r2SCAN meta-GGA gives L21 Co2GaMn a reflectance (450 nm) of 55 %, a reflectance (550 nm) of 50 %, a reflectance (633 nm) of 45 % and a reflectance (650 nm) of 45 %.
r2SCAN meta-GGA predicts that BaIn2IrZn [No. 123] has a mean Bader charge (Ba) of 1.12 e, a mean Bader charge (Ir) of -1.39 e, a mean Bader charge (Zn) of 0.10 e and a mean Bader charge (In) of 0.09 e.
HSE06 hybrid DFT gives Mo2Na2O7 [No. 12] a volume of 16.4 Å³ per atom.
r2SCAN meta-GGA predicts that Hf4NiBi2 [I4/mcm] has a mean ε2 of the transitions between bands from 800 to 2500 nm of 35.2, a mean absorption of a small sphere in water from 700 to 1350 nm of 4.6 μm² per μm³ and a mean absorption of a small sphere in water from 400 to 700 nm of 14.6 μm² per μm³.
r2SCAN meta-GGA predicts that CGaTi3 [No. 221] has an energy of formation of -0.70 eV per atom.
rVV10 gives Br3Si [No. 148] (at 1 GPa) a volume of 30.4 Å³ per atom. As measured, Br3Si (C2/m) at ambient pressure has a volume of 33.76 Å³/atom (173 K, diffraction).
HSE06 hybrid DFT gives MgTe4Zn3 [No. 121] a net moment of 0.00 μB per atom.
r2SCAN with spin–orbit coupling gives AlNbO4 [No. 12] a r2SCAN gap with the coupling of 3.41 eV.